## Ba2Sb3(10-1) surface (space group P21/c, #14), top layer Sb, then 4 Sb, from the bulk band edges
hybrid DFT (HSE06) results
surface ionization energy: 3.81 eV

## AcSCl(110) surface (space group F-43m, #216)
r²SCAN+rVV10 results
surface ionization energy: 5.33 eV

## MnCrF4 (space group P21/c), (100) surface, ending in F over Mn, from the bulk band edges
r²SCAN+U results
surface ionization energy: 4.55 eV

## rhombohedral antimony selenide(01-111) surface, top layer Se (out of SbSe), then Sb (out of SbSe) and Se, from the bulk band edges
r²SCAN+rVV10 results
surface ionization energy: 4.65 eV
experimental value: Sb2Se3 (orthorhombic, Pbnm setting, Pnma): surface ionisation energy 5.13 eV ((100) face, XPS valence band edge and secondary electron cut-off)

## ordered Mg0.8Cd0.2S(100) surface (space group I-4m2, #119), top layer Mg4CdS5, then Mg4CdS5, from the bulk band edges
hybrid DFT (HSE06) results
surface ionization energy: 6.99 eV

## Ba2ErCl7(010) surface (space group P21/c, #14), top layer Ba, then Cl and Cl, from the bulk band edges
hybrid DFT (HSE06) results
remark: 4f levels left out
surface ionization energy: 7.06 eV

## alpha-yttrium disilicate(01-1) surface, top layer O, then YO, from the bulk band edges
DFT (r2SCAN) results
surface ionization energy: 6.75 eV

## Zr2Pt2GaBi(001) surface (space group I-42d, #122), top layer 2 Pt, then Zr2GaBi, from the bulk band edges
hybrid DFT (HSE06) results
surface ionization energy: 4.94 eV

## Ge5Si11 (space group Cm), (001) surface, ending in Si over Si, Ge, Si, Si, Si, Si, Si and Si, from the bulk band edges
DFT (r2SCAN) results
surface ionization energy: 4.83 eV

## CoSF(110) surface (space group P2/m, #10), top layer F, then S, from the bulk band edges
hybrid DFT (HSE06) results
surface ionization energy: 6.13 eV

## ordered SrAuP0.5As0.5(11-20) surface (space group P-6m2, #187), film 6.6 angstroms in thickness
hybrid DFT (HSE06) results
surface ionization energy: 4.16 eV

## SiO2 (space group I-42d), (100) surface
DFT (r2SCAN) results
surface ionization energy: 8.66 eV
experimental value: SiO2 (amorphous): surface ionisation energy 9.4 eV

## ordered Mg0.4Hg0.2Zn0.4Se(30-2) surface (space group C2, #5)
r²SCAN+rVV10 results
surface ionization energy: 6.09 eV

## Ra2P2S6(110) surface (space group P21/c, #14)
r²SCAN+rVV10 results
surface ionization energy: 5.67 eV

## C2H6K3O8P (space group P-1), (100) surface, ending in half a plane of O over H, from the bulk band edges
hybrid DFT (HSE06) results
surface ionization energy: 6.60 eV

## CdZn4Te4Se (space group Imm2), (010) surface, ending in Te over Zn and Zn, from the bulk band edges
r²SCAN+rVV10 results
surface ionization energy: 5.45 eV